Simulation summary

Q: What does revPBE give for SnCuAg in F4̄3m, No. 216?
A: The volume is 20.7 Å³/atom.

Task: estimate the r2SCAN result for Na3Ag2Cu(CN)6 in C2/m.
Answer: volume 16.8 Å³/atom

Experiment gives unstrained Ga2Au (Fm-3m) a volume of 18.57 Å³/atom (diffraction).
Q: What does PBEsol give for fluorite-type Ga₂Au (under uniaxial strain of -2.4% in the [001] direction)?
A: The volume is 18.7 Å³/atom.

Experimentally, FeK2F5 (C2/m) has a volume of 15.10 Å³/atom (296 K, diffraction).
Q: What does r2SCAN+U give for FeK₂F₅ in P4/mmm, No. 123?
A: The volume is 17.3 Å³/atom.

Task: estimate the PET-OMAD-S (machine-learned potential) result for In₃P₂Sb in I4̄m2, No. 119.
Answer: volume 28.2 Å³/atom

Q: What does PBEsol give for VHfGe₂ in P4/mmm, No. 123 (remark: not the ground state)?
A: The volume is 17.5 Å³/atom.

Q: What does r2SCAN+rVV10 give for TaAs₂ in C2/m, No. 12?
A: The volume is 17.9 Å³/atom.

Experimentally, Zr2Ga (I4/mcm) has a volume of 20.39 Å³/atom (diffraction).
Task: estimate the r2SCAN result for Zr2Ga in I4/mcm.
Answer: volume 20.3 Å³/atom